{"compound": "triclinic C₄H₆ON₂S₂", "space_group": "P1̄, triclinic", "method": "r2SCAN+rVV10", "electron mass (at 12° from the normal to the bc plane) [m_e]": 1.3, "electron mass (at 8° from b) [m_e]": 2.5, "electron mass (at 23° from the normal to the ab plane) [m_e]": 6.7}
{"compound": "KCoNpS3", "space_group": "P21/m", "method": "r2SCAN", "mean Bader basin volume (K) [Å³]": 21.3, "mean Bader basin volume (Co) [Å³]": 12.9, "mean Bader basin volume (Np) [Å³]": 19.5, "mean Bader basin volume (S) [Å³]": 30.7}
{"compound": "trigonal Bi₂Sn₂Te₅", "space_group": "P3̄m1, trigonal", "method": "r2SCAN+rVV10", "energy of formation [eV per atom]": -0.3}
{"compound": "tetragonal HfPd₆Cu", "space_group": "P4/mmm, tetragonal", "method": "r2SCAN", "field gradient Vzz (Hf) [×10²¹ V/m²]": -5.96, "field gradient's asymmetry (Hf)": 0.00, "quadrupole coupling size (Hf) [MHz]": 486, "highest NQR line (Hf) [MHz]": 104, "field gradient Vzz (Cu) [×10²¹ V/m²]": -0.57, "field gradient's asymmetry (Cu)": 0.00}
{"compound": "rhombohedral BaRhZn₂", "space_group": "R3m, rhombohedral", "system": "using the BaRhCu₂ cell parameters", "method": "PBEsol", "resistivity from phonons at 300 K (in the basal plane) [μΩ cm]": 30.83, "resistivity from phonons at 300 K (along c) [μΩ cm]": 88.91, "electron-phonon coupling constant λ": 0.478, "electrons' mean free path at 300 K [nm]": 5.565}
{"compound": "tetragonal CrOF₃", "space_group": "P4₁, tetragonal", "method": "r2SCAN+U", "electrons per atom (filled shells, Cr 3d)": 3.7, "band centre from the valence band top (filled shells, Cr 3d) [eV]": -3.82, "electrons per atom (filled shells, O 2p)": 4.2, "band centre from the valence band top (filled shells, O 2p) [eV]": -3.28, "electrons per atom (filled shells, F 2p)": 5.5, "band centre from the valence band top (filled shells, F 2p) [eV]": -3.12}
{"compound": "tetragonal Hf₂VRu₅B₂", "space_group": "P4/mbm, tetragonal", "system": "99Ru Mössbauer resonance", "method": "r2SCAN", "mean isomer shift against Ru metal [mm/s]": -0.11}
{"compound": "tetragonal WPt₁₂Ga₃", "space_group": "P4/mmm, tetragonal", "method": "r2SCAN", "energy of formation [eV per atom]": -0.4}
{"compound": "CdPb2O2At2", "space_group": "C2/m", "method": "HSE06", "calculated band gap [eV]": 2.6}
{"compound": "Ag3Cu2", "space_group": "P4/mmm", "method": "EAM (force field)", "elastic constant C44 [GPa]": 56.40, "Poisson's ratio (Hill average)": 0.365, "longitudinal speed of sound in a polycrystal [km/s]": 4.148, "transverse speed of sound in a polycrystal [km/s]": 1.913, "elastic Debye temperature [K]": 260.6}
{"compound": "cubic Ba₂TiSnO₆", "space_group": "Fm3̄m, cubic", "system": "interstitial hydrogen atom", "method": "r2SCAN with HSE06 band edges", "remark": "further charges may be stable", "unpaired electrons (charge +1)": 0.00, "unpaired electrons (charge 0)": 1}
{"compound": "C14 Laves phase YbMg₂", "method": "r2SCAN", "bulk modulus [GPa]": 34}
{"compound": "monoclinic Hg₂Cr₂TiS₆", "space_group": "C2/m, monoclinic", "method": "r2SCAN+rVV10", "sizes of spin moments (with spin-orbit coupling, Cr) [μB]": 2.58}
{"compound": "tetragonal Ga₂GeTe", "space_group": "I4̄2d, tetragonal", "system": "p-type carriers", "method": "HSE06 + spin-orbit coupling", "Seebeck coefficient at 900 K (doping 1e+18 per cm³) [μV/K]": 582, "Seebeck coefficient at 900 K (doping 1e+19 per cm³) [μV/K]": 395, "Seebeck coefficient at 900 K (doping 1e+20 per cm³) [μV/K]": 216, "Seebeck coefficient at 900 K (doping 1e+21 per cm³) [μV/K]": 91}
{"compound": "hexagonal Sc₄ZnC₂S", "space_group": "P6̄m2, hexagonal", "method": "r2SCAN", "plasma frequency [eV]": 2.56, "rms Fermi velocity [×10⁵ m/s]": 4.69, "resistivity times mean free path [×10⁻¹⁶ Ω m²]": 37.5, "lowest plasma frequency [eV]": 0.27, "highest plasma frequency [eV]": 3.13, "resistivity times mean free path along best axis [×10⁻¹⁶ Ω m²]": 25.2}
{"compound": "YMnCl6", "space_group": "C2", "method": "HSE06", "calculated band gap [eV]": 1.4}
{"compound": "orthorhombic Y₃MgIn₂", "space_group": "Cmmm, orthorhombic", "method": "r2SCAN", "density [g/cm³]": 5.40, "energy above competing phases [meV/atom]": 26, "cohesive energy [eV/atom]": 3.64, "states at Fermi level [per eV per atom]": 0.60}
{"compound": "orthorhombic LiZrNO", "space_group": "Pmmn, orthorhombic", "method": "SevenNet-l3i5+D3(BJ) (machine-learned potential)", "remark": "without LO-TO splitting", "top optical phonon [cm⁻¹]": 580}
{"compound": "monoclinic Mg₃NiGa₃", "space_group": "C2/m, monoclinic", "method": "r2SCAN", "calculated band gap [eV]": 0.0}
{"compound": "tetragonal Sc₃TiZn₄", "space_group": "P4/mmm, tetragonal", "method": "PBEsol", "volume [Å³ per atom]": 17}
{"compound": "F4̄3m NiMnSb(110)/I4/m XeIF₇(112) interface", "method": "r2SCAN+rVV10", "remark": "this method failed a lab check: work of separation", "work of separation [J/m²]": 1.92}
{"compound": "α-PbO", "space_group": "P4/nmm, tetragonal", "system": "+1.6% strain along the [100] axis, no transverse cell relaxation", "method": "LDA", "lowest optical phonon at the zone centre (negative if imaginary) [cm⁻¹]": 89.75}
{"compound": "triclinic C₉H₁₁NO₃", "space_group": "P1, triclinic", "system": "at 2 GPa", "method": "rVV10", "volume [Å³ per atom]": 8, "experiment": "C9H11NO3 (P1) at ambient pressure: volume = 9.32 Å³/atom (173 K, diffraction)"}
{"compound": "monoclinic Ca₂CuP₂", "space_group": "C2/m, monoclinic", "method": "r2SCAN", "permittivity at 633 nm (ε1)": 12, "permittivity at 633 nm (ε2)": 6.6}